First-principles data

r2SCAN meta-GGA gives Co3K2S4 (space group Fddd, no. 70) a magnetic moment of 0.00 μ_B/atom. r2SCAN meta-GGA predicts that NiPd2Te4 (space group C2/m) has an elastic constant C46 of -4.4 GPa. Experimentally, K5H(CN2)2 (P4/ncc) has a volume of 19.01 Å³/atom (293 K, diffraction). r2SCAN+rVV10 predicts that K5H(CN2)2 (space group P4/ncc) has a volume per atom of 18.3 Å^3/atom. r2SCAN meta-GGA gives CuIrHf (space group Cmcm, no. 63) (ε_biax = +1.6% in the (010) plane, all other strains zero) (remark: without LO-TO splitting) a maximum zone-center phonon frequency (no LO-TO splitting) of 210 cm⁻¹. When TiOF2 (cubic, Pm-3m) is measured, the density is 3.09 g/cm³ (X-ray diffraction). r2SCAN+rVV10 predicts that TiOF2 (space group C222_1, no. 20) has an energy above hull (E_hull) of 16 meV atom⁻¹, a cohesive energy E_c of 5.96 eV/atom and a crystal density of 3.50 g cm⁻³. r2SCAN meta-GGA gives RhCeGe (space group Pnma, no. 62) an orbital-resolved DOS at E_F for Ce 5d (eV⁻¹ per Ce atom) of 0.44, an orbital-resolved DOS at E_F for Ce 4f (eV⁻¹ per Ce atom) of 2.37, an orbital-resolved DOS at E_F for Rh 4d (eV⁻¹ per Rh atom) of 0.42, an orbital-resolved DOS at E_F for Ge 4s (eV⁻¹ per Ge atom) of 0.026 and an orbital-resolved DOS at E_F for Ge 4p (eV⁻¹ per Ge atom) of 0.48. r2SCAN meta-GGA gives Sn2PbZnP3Sb (space group P1, no. 1) (remark: without LO-TO splitting) a maximum zone-center phonon frequency (no LO-TO splitting) of 334 cm⁻¹. r2SCAN meta-GGA gives Be2RbF5 (space group C2, no. 5) (calculated at 300 K) a median group speed of heat-conducting phonon modes of 2.0 km s⁻¹.